- ZrBaO3 (space group P63/mmc, hexagonal): DFT-PBEsol V/N 15 Å³/atom [experiment: ZrBaO3 (Pm-3m): volume = 14.73 Å³/atom (diffraction)]
- CeTlNa2Br6 (space group R3, rhombohedral): r2SCAN+U absolute local spin moment on Ce including SOC 1.00 Bohr magnetons, total spin magnetization with SOC 0.99 μB per formula unit
- CuSm2RbSe4 (space group Cmcm, orthorhombic), temperature: 300 K: r2SCAN+rVV10 a-axis lattice thermal conductivity 2.9 W/m-K, κph ∥ b 1.6 W/m-K, lattice part of the thermal conductivity along c 1.6 W/m-K
- Mg2Ge2AsP3 (space group C2): DFT-HSE06 V/N 23 Å³/atom
- Pb2STe (space group R-3m), at 2 GPa: rVV10 V/N 30 Å³/atom
- InSe3 (space group P1): r2SCAN+rVV10 band gap pressure coefficient -44.4 meV/GPa, calculated slope of Eg versus the natural logarithm of volume 0.88 eV, calculated logarithmic volume derivative of the minimum direct bandgap 0.57 eV, K 19.8 GPa
- ZnSiAs2 (space group R3m, rhombohedral), temperature: 300 K: DFT-r2SCAN 3rd-order/2nd-order force ratio in percent for thermal displacements with classical statistics 18, Γ_4ph as a percentage of Γ_total for heat-carrying phonons 11, wave-like tunneling share of κL in percent 0.00
- wurtzite GaN, complex of a vacancy on the nitrogen sublattice and carbon replacing nitrogen (V_N–C_N): DFT-HSE06 total magnetic moment in charge state +2 0 Bohr magnetons, total magnetic moment in charge state 0 0 Bohr magnetons
- PtMo5Ta6 (space group Immm, orthorhombic): DFT-r2SCAN mean atoms-in-molecules (AIM) basin volume for Ta 15.0 Å3, mean atoms-in-molecules (AIM) basin volume for Mo 17.5 Å3, mean atoms-in-molecules (AIM) basin volume for Pt 21.8 Å3
- CdGdCsSe3 (space group Cmcm, orthorhombic): BEEF-vdW spin moment of gadolinium 6.88 Bohr magnetons
- Co7Pt (space group P-6m2, hexagonal): DFT-HSE06 calculated band gap 0.0 eV
- RhCo4S8 (space group C2/m, monoclinic): DFT-r2SCAN cobalt 3d density of states at the Fermi energy per eV per cobalt atom 0.78, rhodium 4d density of states at the Fermi energy per eV per rhodium atom 0.93, sulfur 3p density of states at the Fermi energy per eV per sulfur atom 0.48
- AlAg3Mg2 (space group Cmmm, orthorhombic): DFT-r2SCAN (remark: metallic, and in good metals electrons carry most of the heat) B/G 2.29, compressional wave velocity 4.49 km/s, shear sound velocity 2.36 km/s, Debye-averaged speed of sound 2.64 km/s, Debye temperature 304 K, lower limit of lattice thermal conductivity 0.77 W/m-K
- RhZnScO4 (space group Imma, orthorhombic), +0.75% (100) biaxial strain: DFT-PBEsol (remark: without LO-TO splitting) top zone-centre optical mode 632 1/cm
- W2NdKO8 (space group C2/m, monoclinic): DFT-r2SCAN B/G 2.27, compressional wave velocity 4.83 km/s, shear sound velocity 2.55 km/s, Debye-averaged speed of sound 2.85 km/s, Debye temperature 352 K, lower limit of lattice thermal conductivity 0.95 W/m-K
- InTi2Hf (space group P4/mmm, tetragonal): DFT-HSE06 average DOS within approximately ±0.2 eV of the Fermi level 0.647 states/eV per atom